At the HSE06 level, dipotassium sodium hexafluoroaluminate (No. 225) shows a calculated minimum direct energy gap of 9.51 eV and a bandgap calculated with spin–orbit coupling (SOC) of 9.50 eV.
At the HSE06 level, Ga2 Mn1 S2 Se2 (No. 1) shows a calculated minimum direct energy gap of 3.01 eV.
At the HSE06 level, the rubidium vanadium fluoride Rb4VF6 (No. 167) shows a calculated minimum direct energy gap of 2.77 eV.
At the HSE06 level, Sn2SeS3 (P-1) shows a calculated minimum direct energy gap of 1.70 eV, a bandgap calculated with spin–orbit coupling (SOC) of 1.57 eV and a calculated spin-orbit-corrected direct band-gap energy of 1.66 eV.
According to HSE06, the rubidium manganese uranium selenide Rb2MnU2Se6 (No. 12) has a calculated minimum direct energy gap of 1.88 eV.
At the HSE06 level, B1 K1 Na2 S3 (No. 59) shows a calculated minimum direct energy gap of 3.69 eV and a bandgap calculated with spin–orbit coupling (SOC) of 3.53 eV.
According to HSE06, C12H22N4O10 (No. 2) has a calculated minimum direct energy gap of 5.96 eV and a bandgap calculated with spin–orbit coupling (SOC) of 5.96 eV.
According to HSE06, Al1 K1 O8 Se2 (No. 147) has a calculated minimum direct energy gap of 6.01 eV and a bandgap calculated with spin–orbit coupling (SOC) of 5.85 eV.
According to r2SCAN+rVV10, Hg3In4I4 (P-1) has a calculated minimum direct energy gap of 1.09 eV and a bandgap calculated with spin–orbit coupling (SOC) of 0.52 eV.
At the HSE06 level, the cadmium zinc tin antimonide CdZnSn2Sb4 (No. 82) shows a calculated minimum direct energy gap of 0.36 eV.
According to HSE06, Rb3 S3 Si1 (No. 12) has a calculated minimum direct energy gap of 3.81 eV, a bandgap calculated with spin–orbit coupling (SOC) of 3.57 eV, a theoretical density of 2.91 g/cm3 and an energy above the convex hull of competing phases of -5 meV atom⁻¹.
According to r2SCAN+rVV10, the copper zinc tin oxide Cu2ZnSnO4 (No. 4) has a calculated minimum direct energy gap of 0.63 eV.
As measured, LaTiO3 (orthorhombic perovskite, Pbnm, Pnma) has a band gap of 0.2 eV. According to HSE06, lanthanum titanium trioxide (No. 167) has a calculated minimum direct energy gap of 2.45 eV.
As measured, Cs2CdCl4 (Ruddlesden-Popper n=1, I4/mmm) has an optical gap of 4.91 eV (nanostructure, 11 nm, diffuse reflectance UV-vis). At the HSE06 level, K2NiF4-type Cs2CdCl4 (I4/mmm) shows a calculated minimum direct energy gap of 5.05 eV and a bandgap calculated with spin–orbit coupling (SOC) of 4.53 eV.
Experimentally, K2Ti6O13 (C2/m) has a band gap of 3.5 eV (powder). According to B3LYP, jeppeite (K2Ti6O13) (C2/m) has a calculated minimum direct energy gap of 4.78 eV.
At the HSE06 level, As1 Li1 Np1 O6 (No. 2) shows a calculated minimum direct energy gap of 3.80 eV.
According to B3LYP, aluminum iodide (No. 14) (remark: it relaxed far from the starting structure) has a calculated minimum direct energy gap of 4.74 eV.
At the HSE06 level, Ba2SmOsO6 (Fm-3m) (remark: 4f levels left out) shows a calculated minimum direct energy gap of 2.14 eV.
According to HSE06, Ba3AsCl3 (Pm-3m) has a calculated minimum direct energy gap of 1.61 eV and a bandgap calculated with spin–orbit coupling (SOC) of 1.57 eV.
At the HSE06 level, As1 H1 Na4 O5 (No. 62) shows a calculated minimum direct energy gap of 5.51 eV and a bandgap calculated with spin–orbit coupling (SOC) of 5.49 eV.
According to r2SCAN+rVV10, C16H8Fe3N2O9S2 (No. 2) has a calculated minimum direct energy gap of 1.86 eV.
At the HSE06 level, Y2Se3 (C2/c) shows a calculated minimum direct energy gap of 2.13 eV, a bandgap calculated with spin–orbit coupling (SOC) of 1.94 eV and a calculated spin-orbit-corrected direct band-gap energy of 2.12 eV.
According to HSE06, manganese orthogermanate (No. 62) has a calculated minimum direct energy gap of 2.87 eV and a bandgap calculated with spin–orbit coupling (SOC) of 2.85 eV.
At the HSE06 level, the lithium tantalum oxide Li3Ta7O19 (No. 176) shows a calculated minimum direct energy gap of 4.57 eV, a bandgap calculated with spin–orbit coupling (SOC) of 4.33 eV and a calculated spin-orbit-corrected direct band-gap energy of 4.55 eV.